DFT results

AgGe2Y6 (P-62m) by r²SCAN → volume 26.5 Å3/atom
CeCsNb2O7 (P4/mmm) by r2SCAN+U → volume 15.6 Å3/atom
GaInS5Te (P1) by PET-MAD-S 1.6 (machine-learned potential) → volume 27.6 Å3/atom
O6RbTe2Y (Pnma) by r2SCANh → volume 18.1 Å3/atom; vs experiment: volume 17.90 Å³/atom (298 K, diffraction)
Cd4As2Br3 (Pa-3) by HSE → volume 29.6 Å3/atom; vs experiment: volume 27.95 Å³/atom (150 K, diffraction)
CuHgInTe3 (C2221) by HSE → volume 32.1 Å3/atom
half-Heusler CdLiP by vdW-DF2 → volume 20.8 Å3/atom
chalcopyrite magnesium silicon phosphide by GGA-PBEsol → volume 20.7 Å3/atom; vs experiment: volume 20.65 Å³/atom (diffraction)
K6MnSe4 (P63mc) by r2SCAN+rVV10 → volume 32.1 Å3/atom; vs experiment: volume 32.69 Å³/atom (diffraction)
Br2Cl6Li3Pa (C2/m) by r2SCAN+rVV10 → volume 24.6 Å3/atom
cubic cesium tin(IV) bromide by MS2 → volume 37.3 Å3/atom
Al2B6Sc (P6/mmm) by vdW-DF3-opt2 → volume 9.0 Å3/atom
La2Ni3Si6 (Cmmm) by r²SCAN → volume 16.5 Å3/atom
platinum digermanide (Pnnm) by HSE → volume 17.5 Å3/atom; vs experiment: volume 17.39 Å³/atom (diffraction)
AlAs3O6 (Cmc21) by r2SCAN+rVV10 → volume 14.4 Å3/atom
La2Pt4AuAl3 (P-4m2) by r²SCAN → volume 19.7 Å3/atom
Ba3AlO4F (Pnma) by r²SCAN → volume 17.1 Å3/atom
Pb2TiO4 (Pnma) by r²SCAN → volume 17.8 Å3/atom
GaMo6Pt (Pm-3) by DFT-LDA → volume 14.7 Å3/atom
copper(III) fluoride (R-3c), -2.4% biaxial strain parallel to (10-10) by r²SCAN → volume 11.5 Å3/atom
AgF4Na2 (P21/c) by r²SCAN → volume 13.5 Å3/atom
Ca2CdO2S2Zn (P3m1) by rVV10 → volume 18.8 Å3/atom
Mn4STe3 (R3m) by r²SCAN (remark: not the ground state) → volume 29.7 Å3/atom
CoPd5 (P-62m), +2.25% biaxial strain in the (10-10) plane by HSE (remark: doubtful: the cells may be in different spin or electronic states, so their differences needn't come from the stated change) → volume 15.2 Å3/atom